{"formula": "Cu4Hg2SiGeS8", "sg": "Amm2, #38", "xc": "SevenNet-l3i5 (machine-learned potential)", "volume [Å^3/atom]": 20.1}
{"formula": "Ca2NiPt3As4", "sg": "P-4m2, #115", "xc": "r2SCAN meta-GGA", "volume [Å^3/atom]": 18.6}
{"formula": "BiSnTe2", "sg": "Cmcm", "xc": "r2SCAN+rVV10", "volume [Å^3/atom]": 31.8}
{"formula": "Mn2FeCo3Si6", "sg": "C2/m", "xc": "HSE06 hybrid DFT", "volume [Å^3/atom]": 10.1}
{"formula": "Y6Pt2C", "sg": "P2_1/c, #14", "xc": "r2SCAN meta-GGA", "volume [Å^3/atom]": 24.8}
{"formula": "Ta3Sn", "sg": "Pm-3n", "case": "+2% biaxial strain in the (110) plane", "expt.": "unstrained Ta3Sn (Pm-3n): volume 18.36 Å³/atom (diffraction)", "xc": "r2SCAN meta-GGA", "volume [Å^3/atom]": 18.9}
{"formula": "ZrTiGe2O8", "sg": "Immm, #71", "xc": "DFT-LDA", "volume [Å^3/atom]": 10.3}
{"formula": "NbBi2", "sg": "I4/mcm, #140", "xc": "r2SCAN+rVV10", "volume [Å^3/atom]": 24.4}
{"formula": "SrBi(BF4)F6", "sg": "P2_1/c, #14", "xc": "r2SCAN meta-GGA", "volume [Å^3/atom]": 15.0}
{"formula": "Ag2BaNb2O7", "sg": "I4/mmm", "xc": "r2SCAN meta-GGA", "volume [Å^3/atom]": 14.2}
{"formula": "Ti2Ni5Rh", "sg": "Pbam", "xc": "r2SCAN meta-GGA", "volume [Å^3/atom]": 11.8}
{"formula": "Sr4HfTiO8", "sg": "Cmmm, #65", "xc": "r2SCAN meta-GGA", "volume [Å^3/atom]": 14.4}
{"formula": "cubic Hf3N4", "expt.": "volume 10.75 Å³/atom (diffraction)", "xc": "MS-PBEl", "volume [Å^3/atom]": 10.7}
{"formula": "MgPt6Ga8", "sg": "R-3", "xc": "r2SCAN meta-GGA", "volume [Å^3/atom]": 16.5}
{"formula": "Cd2SnSiAs4", "sg": "I-4, #82", "xc": "r2SCAN+rVV10", "volume [Å^3/atom]": 25.8}
{"formula": "Cs5P5Se12", "sg": "P-4, #81", "expt.": "volume 33.46 Å³/atom (292 K, diffraction)", "xc": "revPBE+D3", "volume [Å^3/atom]": 32.6}
{"formula": "InGaPSb", "sg": "Pmm2", "xc": "PET-OMat-S (machine-learned potential)", "volume [Å^3/atom]": 28.1}
{"formula": "Zn5SeTe4", "sg": "Cm, #8", "case": "uniaxially strained by +1% along [001]", "xc": "Stillinger-Weber (force field)", "volume [Å^3/atom]": 27.3}
{"formula": "Cd3HgSe4", "sg": "Amm2", "xc": "Stillinger-Weber (force field)", "volume [Å^3/atom]": 27.8}
{"formula": "RbTl2SnBr5", "sg": "Cmcm, #63", "xc": "r2SCAN+rVV10", "volume [Å^3/atom]": 35.3}
{"formula": "Na4CrO5", "sg": "I4, #79", "xc": "r2SCAN meta-GGA", "volume [Å^3/atom]": 11.9}
{"formula": "Rb2K2AgAuAs2", "sg": "Pm, #6", "xc": "HSE06 hybrid DFT", "volume [Å^3/atom]": 32.0}
{"formula": "CdCuOS", "sg": "P4/nmm", "xc": "SevenNet-0 (machine-learned potential)", "volume [Å^3/atom]": 15.9}
{"formula": "K2U2SnTe6", "sg": "C2/m, #12", "xc": "r2SCAN+rVV10", "volume [Å^3/atom]": 38.6}